DFT results

formula, symmetry, case, theory, remark, result, lab value
SnPt3Ni, "Pnma, orthorhombic", -, DFT-r2SCAN, -, plasma energy 2.95 eV; rms Fermi velocity ⟨v_F²⟩^(1/2) 2.93 ×10⁵ m/s; λ × ρ0 21.2 ×10⁻¹⁶ Ω m²; minimum unscreened plasma frequency 2.28 eV; Drude plasma energy (maximum over directions) 3.33 eV; ρλ product along the best axis 16.4 ×10⁻¹⁶ Ω m², -
Co2MgB6, "Immm, orthorhombic", -, DFT-r2SCAN, -, unscreened plasma energy of the conduction electrons 1.71 eV; lowest principal unscreened plasma frequency 1.30 eV; lowest plasmon frequency 22.64 eV; −ε1/ε2 at 633 nm 0.07; fraction of incident sunlight absorbed by an opaque specimen 50 %; visible transmittance T_vis at a film thickness of 10 nm 31 %, -
crystalline CuMo/ZrO2, -, -, DFT-r2SCAN, a learned potential made the glass, electrode work function (WF) after interface cleavage 4.256 eV; W_sep (unrelaxed) 2.307 J/m2, -
zinc-blende AlP, F-43m, -, DD-RSH-CAM, -, computed electronic band gap 2.5 eV, band gap = 2.42 eV (cubic)
InSmPbBr6, "P-31c, trigonal", -, r2SCAN+rVV10, -, minimum samarium–bromine bond distance d_min 2.86 Å; minimum lead–bromine bond distance d_min 3.02 Å; minimum indium–bromine bond distance d_min 3.24 Å, -
Bi4Ca12PN3, "Im-3m, cubic", -, r2SCAN shifted to the HSE06 gap + spin-orbit coupling, -, long-wavelength refractive index 3.25; high-frequency relative permittivity 10.6; refractive index n (λ = 589 nm) 3.39; energy at which direct absorption first reaches 1 per micrometre 0.62 eV; computed optical absorption onset relative to Eg 0.03 eV; energy at which direct absorption first reaches 10 per micrometre 1.63 eV, -
Ba5YO6, C2/m, -, DFT-r2SCAN, -, N_5d(EF) of Ba in states/(eV·Ba atom) 0.34; N_4d(EF) of Y in states/(eV·Y atom) 0.083; N_2p(EF) of O in states/(eV·O atom) 0.015, -
3C-carborundum, "F-43m, cubic", "point defect Li_i, in the growth that favours it most", r2SCAN with HSE06 band edges, -, midgap formation energy 0.92 eV, -
Sr3VAsO8, R3m, -, RPA@r2SCAN, -, formation enthalpy -2.8 eV/atom, -
CdZnSe2, Pnma, "(100) surface, ending in CdSe over Zn, from the bulk band edges", r2SCAN+rVV10, -, surface IP 6.1 eV, -
delafossite LuAgO2, R-3m, "(01-15) surface, ending in half a plane of Ag over O, from the bulk band edges", DFT-HSE06, -, conduction band minimum below the vacuum level 2.1 eV, -
Hf3SiO8, "I-42m, tetragonal", -, evGW0, -, computed electronic band gap 7.2 eV, -
CaPt6Al12, R-3m, -, DFT-r2SCAN, "metallic, and in good metals electrons carry most of the heat", ratio of bulk modulus to shear modulus 1.82; longitudinal wave velocity 5.25 km/s; transverse wave speed cT 2.96 km/s; average speed of sound 3.29 km/s; Debye temperature θD 381 K; glass limit of κ_lat 0.94 W/mK, -
GaAl2Ru6B6, "C2/m, monoclinic", -, DFT-r2SCAN, -, computed electronic band gap 0.0 eV, -
InCu2LaSi, "P4/nmm, tetragonal", -, DFT-r2SCAN, "metallic, and in good metals electrons carry most of the heat", ratio of bulk modulus to shear modulus 1.69; longitudinal wave velocity 4.89 km/s; transverse wave speed cT 2.81 km/s; average speed of sound 3.12 km/s; Debye temperature θD 348 K; glass limit of κ_lat 0.82 W/mK, -
Rh2MgSrGe2, "P-3m1, trigonal", on the lattice of CaMgRh2Ge2, DFT-PBEsol, -, "electronic DOS in a window of about ±0.2 eV centered on the Fermi energy 0.521 states/eV per atom; Drude ħω_p (rms average over x, y and z) 4.763 eV; basal-plane Drude plasma energy ħω_p 5.390 eV; ħω_p,c 3.156 eV; product of resistivity and electron mean free path, averaged over directions 12.89 10⁻¹⁶ Ω m²; ρ0λ within the basal plane 10.63 10⁻¹⁶ Ω m²", -
cubic perovskite potassium trifluoromagnesate, -, -, DFT-r2SCAN, -, average volume per atom 13 Å^3/atom, volume = 12.67 Å³/atom (diffraction)
Na4AsO5H, "Pnma, orthorhombic", -, DFT-r2SCAN, -, electron occupation of the 1s subshell per hydrogen atom 0.3; DOS-weighted average of E − E_VBM over occupied H 1s states -4.17 eV; electron occupation of the 4s subshell per arsenic atom 0.5; DOS-weighted average of E − E_VBM over occupied As 4s states -7.37 eV; electron occupation of the 4p subshell per arsenic atom 1.2; DOS-weighted average of E − E_VBM over occupied As 4p states -3.88 eV, -
Zn2Hg4CdBeTe8, "Cm, monoclinic", -, DFT-HSE06, -, computed lowest direct bandgap 0.775 eV, -
Ir(001)/AlN(10−10) stack, -, -, r2SCAN+rVV10 with HSE06 band edges, -, electron injection barrier 3.47 eV, -
MnPd8Sb2, Imm2, -, DFT-r2SCAN, -, computed electronic band gap 0.0 eV, -
Ga2In2S3Se, "R3m, rhombohedral", "+2% biaxial strain in the (0001) plane, other dimensions held", r2SCAN+D3(BJ)+SOC, -, computed electronic band gap 1.0 eV, -
wurtzite gallium mononitride, "P63mc, hexagonal", (V_Ga–Ca_Ga) defect complex, DFT-HSE06, Ca_Ga–v_Ga(-4) may not be converged; Ca_Ga–v_Ga can rearrange into a lower defect; shallow levels aren't counted, lower limit of the stable charge-state range -4 e, -
BaSiP2, "C2/c, monoclinic", -, r2SCAN+rVV10, -, rms vibrational amplitude of barium along a single axis at T = 298 K 0.117 Å; rms vibrational amplitude of silicon along a single axis at T = 298 K 0.085 Å; rms vibrational amplitude of phosphorus along a single axis at T = 298 K 0.101 Å, -
gamma-trigermanium tetranitride, -, -, PBE0, -, formation enthalpy 0.0 eV/atom, Ge3N4 (phase not stated): formation enthalpy = -0.0973 eV/atom (298 K)
yttrium ultraphosphate, "C2/c, monoclinic", "point defect V_O, site 8f at 0.08 0.07 0.09", r2SCAN with HSE06 band edges, further charges may be stable, unpaired electron number in the q = +2 state 0.00; unpaired electron number in the q = +1 state 1; unpaired electron number in the q = 0 state 0.00, -
AgBa, "Pnma, orthorhombic", -, DFT-r2SCAN, -, unscreened plasma energy of the conduction electrons 2.60 eV; lowest principal unscreened plasma frequency 2.41 eV; lowest plasmon frequency 7.56 eV; −ε1/ε2 at 633 nm 0.60; fraction of incident sunlight absorbed by an opaque specimen 42 %; visible transmittance T_vis at a film thickness of 10 nm 44 %, -
Ga12PbO19, "P63/mmc, hexagonal", -, DFT-r2SCAN, -, formation enthalpy -2.0 eV/atom, -
KBaYSi2O7, P21/c, "N on O's site, site 4e at 0.18 0.7 0.76", DFT-HSE06, -, (−/0) thermodynamic transition level above the valence band edge 2.62 eV; (−/0) thermodynamic transition level below the conduction band edge 3.87 eV, -
C2H6N4Se2, "P21/c, monoclinic", at 1.5 GPa, r2SCAN+D3(BJ), -, hole conductivity effective mass (directional harmonic mean) 1.299 m_e, -
zinc-blende BeSe, F-43m, +3% shear strain between [001] and [110], DFT-PBEsol, -, frequency of the lowest Γ-point optical mode (negative values denote imaginary frequencies) 500.4 1/cm; mean phonon thermal conductivity κph at a temperature of 300 K 106.3 W/mK; directionally averaged lattice thermal conductivity at 300 K without isotope scattering 253.4 W/mK, -
Sc4BiTe3, Pmmm, -, OFR2, -, electronic DOS in a window of about ±0.4 eV centered on the Fermi energy 0.746 states/eV per atom, -